First-principles data

Task: estimate the r2SCAN result for RhP (Pnma, No. 62).
Answer: colour CIELAB (L*) 73, colour CIELAB (a*) -2, colour CIELAB (b*) -4 and colour CIELAB (C*) 5

Task: estimate the r2SCAN result for GeO₂ (Pna2₁, No. 33).
Answer: elastic constant (C44) 40.0 GPa, elastic constant (C55) 13.2 GPa and elastic constant (C66) 25.7 GPa

Task: estimate the r2SCAN result for YAuZn₂Al (Imm2, No. 44).
Answer: width of hyperbolic range 0.00 eV and mean interband ε2 from 800 to 2500 nm 30

Task: estimate the r2SCAN result for Mg₂Ag₈Zn (Imm2, No. 44).
Answer: colour CIELAB (L*) 95, colour CIELAB (a*) -3, colour CIELAB (b*) 8 and colour CIELAB (C*) 8

Q: What does r2SCAN with spin–orbit coupling give for CaMgTe₂ (R-3m, No. 166)?
A: The undoped Seebeck coefficient (900 K) is -327 μV/K.

Q: What does r2SCAN with HSE06 band edges give for a Ga(Nb) center in Ba₂GaNbO₆ (Fm-3m, No. 225)?
A: The unpaired electrons (charge 0) is 2, the unpaired electrons (charge -1) is 1 and the unpaired electrons (charge -2) is 0.00.

Q: What does HSE06 give for Eu(OH)Br (C2/m, No. 12)?
A: The calculated band gap is 2.4 eV.

Q: What does r2SCAN give for BaAu₂GeS₄(011) surface (C222₁, No. 20) (AuS termination above 3 S)?
A: The outer atoms move out from slab middle (S) is -0.02 Å and the outer atoms move out from slab middle (Au) is -0.03 Å.

Q: What does r2SCAN give for Mg2PH (R-3m)?
A: The hole mass (in the ab plane) is 0.55 m_e.

Task: estimate the r2SCAN result for Nb₅Se₂S₂ (C2/m, No. 12).
Answer: reflectance (450 nm) 49 %, reflectance (550 nm) 50 %, reflectance (633 nm) 53 % and reflectance (650 nm) 54 %

Q: What does r2SCAN give for WPt₁₂Al₃ (P4/mmm, No. 123)?
A: The hydrostatic bulk modulus is 251 GPa.

Q: What does LDA give for C₃H₆CrN₂O₆ (P2₁/m, No. 11)?
A: The volume is 9 Å³/atom.

Q: What does HSE06 give for SrCdMnF₆ (P4₂nm, No. 102)?
A: The calculated least direct gap is 4.06 eV.

Q: What does r2SCAN+U give for Fr₂VOF₄·H₂O (C2/c, No. 15)?
A: The electrons per atom (filled shells, V 3d) is 2.9, the band centre from the valence band top (filled shells, V 3d) is -3.35 eV, the electrons per atom (filled shells, O 2p) is 4.9, the band centre from the valence band top (filled shells, O 2p) is -4.07 eV, the electrons per atom (filled shells, H 1s) is 0.3 and the band centre from the valence band top (filled shells, H 1s) is -8.64 eV.

Task: estimate the r2SCAN result for La₂Sb (I4/mmm, No. 139).
Answer: volume 33 Å³/atom
In experiments on it, the volume is 32.32 Å³/atom (diffraction).

Q: What does r2SCAN give for VCrC (P2₁/c, No. 14)?
A: The mean Bader charge (V) is 1.08 e, the mean Bader charge (Cr) is 0.75 e and the mean Bader charge (C) is -1.83 e.

Task: estimate the r2SCAN with HSE06 band edges result for a Vac(La) center in Ruddlesden–Popper BaLa₂In₂O₇ (optimal growth conditions for forming the defect).
Answer: formation energy with Fermi level at valence band top (charge +1) 4.07 eV, formation energy with Fermi level at valence band top (charge 0) 4.44 eV, formation energy with Fermi level at valence band top (charge -2) 6.30 eV and formation energy with Fermi level at valence band top (charge -3) 7.29 eV

Task: estimate the LDA result for BaIr2Si2 (I4/mmm).
Answer: calculated band gap 0.0 eV

Task: estimate the HSE06 result for RbIBr₄ (C2/c, No. 15).
Answer: calculated least direct gap 2.85 eV, calculated band gap with spin-orbit coupling 2.75 eV and calculated least direct gap with spin-orbit coupling 2.76 eV

Q: What does r2SCAN give for PbZrS3 (Pnma)?
A: The hole mass (along b) is 0.89 m_e, the hole mass (along a) is 1.0 m_e and the hole mass (along c) is 3.0 m_e.

Q: What does r2SCAN give for LiSi (I4₁/a, No. 88)?
A: The mean Bader basin volume (Li) is 3.6 Å³ and the mean Bader basin volume (Si) is 27.5 Å³.

Task: estimate the r2SCAN result for Ca2Pt3Sn (R-3m).
Answer: resistivity times mean free path, ρλ (along c) 8.168 10⁻¹⁶ Ω m²

Q: What does r2SCAN give for ErBi2O4Br (P4/mmm) (at 600 K)?
A: The lattice thermal conductivity within one 100 nm grain (a) is 3.6 W/(m K), the lattice thermal conductivity within one 100 nm grain (b) is 3.6 W/(m K) and the lattice thermal conductivity within one 100 nm grain (c) is 0.60 W/(m K).

Q: What does r2SCAN+rVV10 give for PbZnS₂ (Pmn2₁, No. 31) (4 GPa)?
A: The density is 6.655 g/cm³, the mean distance to the nearest neighbour is 2.455 Å, the shortest distance from S to its first shell of neighbours is 2.266 Å, the longest distance from S to its first shell of neighbours is 2.920 Å and the change in volume is -16.83 %.